DFT (r2SCAN) predicts that tetragonal MnPd₁₂Zn₃ (No. 123) has a volume per atom of 14.6 Å3/atom.
HSE06+TS (on r2SCAN+D4's structures) gives Bi(OH)2F (Pmmn) (scheme: MBD-FI, parts: layers) a HSE06+TS exfoliation energy of 37.9 meV Å⁻².
r2SCAN+rVV10 shifted to the HSE06 gap predicts that KAuCl2 (R-3m) has a photon energy hν at the 1 per micron onset of direct absorption of 5.62 eV, a calculated blueshift of the absorption onset from the bandgap of 0.65 eV, a photon energy hν at the 10 per micron onset of direct absorption of 6.03 eV, an α_dir(589 nm) of 0.00 per μm and a η_max of an ideal 0.5 μm thick solar cell (direct transitions only) of 0.0 %.
r2SCAN with HSE06 band edges gives a Cu-site vacancy in hexagonal SrCuAs (No. 194) (at the defect's most favorable μ limit) a formation energy for EF in the middle of the band gap of -0.30 eV.
HSE06+SOC gives n-type conduction in tetragonal ordered Sr₀.₅Ca₀.₅CrO₄ (No. 119) a S at carrier concentration 1e+18 cm⁻³ and T = 300 K of -532 μV/K, a S at carrier concentration 1e+19 cm⁻³ and T = 300 K of -336 μV/K, a S at carrier concentration 1e+20 cm⁻³ and T = 300 K of -154 μV/K and a S at carrier concentration 1e+21 cm⁻³ and T = 300 K of -42 μV/K.
r2SCAN+rVV10 predicts that Zr2ICl5 (Amm2) has an electron mass parallel to the c-axis of 1.2 m_e, an effective electron mass in the b direction of 3.1 m_e and an electron m* (∥ a) of 10 m_e.
hybrid DFT (HSE06) gives cubic Ba₄Te₃O (No. 221) (remark: doubtful: it includes the strain energy of another functional's geometry) an E_mix (ref. BaO and BaTe, both Fm-3m) of 333.7 meV per atom.
r2SCAN+rVV10 gives orthorhombic BaZnMnSe₃ (No. 63) a T_ord (mean field) of 81 K and a TCW of -75 K.
r2SCAN+rVV10 gives monoclinic PdPtSe₄ (No. 12) an interband ε2 averaged over 800–2500 nm of 34.
DFT (r2SCAN) gives monoclinic NiPd₂ (No. 12) a stiffness matrix element C46 of 16.7 GPa.
DFT (r2SCAN) gives layered LiRhO₂ (No. 166) a mean longitudinal optical phonon energy of 57 meV.
r2SCAN+rVV10 gives amorphous (La₂O₃)₀.₅(Nb₂O₅)₀.₃₇(Ta₂O₅)₀.₁₃ (remark: a learned potential made the glass; this method failed its lab check; its conductivities tend to be low) a thermal conductivity (Allen-Feldman, 100 K) of 0.385 W/mK, a thermal conductivity (Allen-Feldman, 150 K) of 0.508 W/mK, a thermal conductivity (Allen-Feldman, 200 K) of 0.596 W/mK, a thermal conductivity (Allen-Feldman, 250 K) of 0.658 W/mK, a thermal conductivity (Allen-Feldman, 400 K) of 0.759 W/mK and a thermal conductivity (Allen-Feldman, 500 K) of 0.790 W/mK.
r2SCAN+rVV10 gives rhombohedral CuAu₃Te₂ (No. 166) an energy above the hull (EAH) of 88 meV per atom, an E_coh of 3.41 eV per atom, a volumetric mass density of 9.38 g/cc and an energy of formation including the spin-orbit interaction of 0.040 eV per atom.
DFT (r2SCAN) gives rhombohedral LiFe₆Ge₅ (No. 166) an interband ε2 averaged over 800–2500 nm of 39.
DFT (r2SCAN) gives orthorhombic Y₆Au₂Al (No. 71) an unscreened plasma energy of the conduction electrons of 1.69 eV, a lowest plasmon energy ħω_pl of 12.23 eV, a LSPR quality factor −ε′/ε″ (λ = 633 nm) of 0.37, an αs (opaque sample) of 42 %, a T_vis of a 10 nm film of 34 % and a width of the hyperbolic frequency range of 0.00 eV.
hybrid DFT (HSE06) predicts that cubic Pb₂CdTeO₆ (No. 225) has a calculated band-gap energy of 3.54 eV.
DFT (r2SCAN) predicts that trigonal Gd₂O₂Se (gadolinium oxyselenide) (No. 164) has an energy above the hull (EAH) of 0.0 meV per atom, an E_coh of 6.59 eV per atom and a volumetric mass density of 7.83 g/cc.
DFT (r2SCAN) gives hexagonal SrAl₁₂O₁₉ (strontium hexaaluminate) (No. 186) (remark: signs depend on the cell's orientation) a Pockels coefficient r33 of 1.23 pm/V, a Pockels coefficient r51 of -0.15 pm/V and a Pockels coefficient r13 of 0.08 pm/V.
DFT (r2SCAN) predicts that a Ti₂Ga/β-Ga₂O₃(-201) stack has an interfacial energy of -1.33 J m-2.
r2SCAN+rVV10 with HSE06 band edges gives a trigonal Si₃N₄(10-10)/K₂SO₄(001) heterostructure a valence band offset of Si₃N₄ with respect to K₂SO₄ of 2.59 eV and a conduction band offset of Si₃N₄ with respect to K₂SO₄ of 1.15 eV.
DFT (r2SCAN) gives cubic Fr₂AgIrF₆ (No. 225) a formation enthalpy of -2.12 eV per atom.
DFT-PBEsol gives cubic V₄GaS₈ (No. 216) ((001) in-plane biaxial strain of +0.75%) a volume per atom of 16.7 Å3/atom. Experiment gives unstrained V4GaS8 (F-43m) a volume of 17.34 Å³/atom (diffraction).
DFT (r2SCAN) predicts that a substitutional Te impurity at the P site in a sheet of RhPCl₂ (1-in-9 replacement) (remark: doubtful) has a conduction band minimum below the vacuum level of 5.63 eV.
DFT (r2SCAN) gives orthorhombic TaNiAl (No. 74) a magnitude of the Ni quadrupole coupling constant of 7.54 MHz, a highest Ni NQR frequency of 4.24 MHz, a zz component of the Al electric-field-gradient tensor in its principal axis system of -0.57 ×10²¹ V/m², a (Vxx − Vyy)/Vzz at the Al site of 0.90, a magnitude of the Al quadrupole coupling constant of 2.00 MHz and a highest Al NQR frequency of 0.538 MHz.
DFT-PBEsol predicts that BiTeF (P63mc) (+2% biaxial strain in the (0001) plane, other dimensions held) has a static dielectric constant ε0 of 40.9.
r2SCAN+rVV10 gives amorphous In₂O₃–ZnO (88.7 mol% In₂O₃, 11.3 mol% ZnO) (remark: a learned potential made the glass) a clamped-ion relative permittivity of 4.56 and a static dielectric constant (electronic + ionic) of 16.6.
DFT (r2SCAN) gives half-Heusler ErPdSb a net magnetic moment μ of 0.97 μB per atom.
DFT (r2SCAN) predicts that GePSe (Pnna) has a r2SCAN band gap without spin-orbit coupling of 1.70 eV.
DFT (r2SCAN) gives PtZnAl4 (I41/amd) a volume per atom of 17.2 Å3/atom.
DFT (r2SCAN) gives Y2Pt2Ga2Sn (P1) a formation enthalpy of -0.98 eV per atom.
r2SCAN+D3 predicts that antifluorite Mg2Ge (Fm-3m) has a G_iso of 51.7 GPa, an isotropic modulus of elasticity E of 120 GPa, an aggregate Poisson's ratio of 0.157, a C11 of 128 GPa, a C12 of 23.0 GPa and a C13 of 23.0 GPa. In experiments on it, the shear modulus is 46.8 GPa (Voigt average from measured stiffnesses), the C11 is 117.9 GPa and the C12 is 23 GPa (sound velocities).
DFT (r2SCAN) gives monoclinic AgHg₂InS₄ (No. 8) a volume per atom of 25.4 Å3/atom.